With r²SCAN+rVV10, we obtain for BaCdSbF (space group P4/nmm) a volume of 25.5 Å³ per atom. As measured, it has a volume of 25.53 Å³/atom (200 K, diffraction). Calculations on RhHgCd (space group Pmmm) with r²SCAN+rVV10 yield a shear modulus of 46 GPa and a Young's modulus of 122 GPa.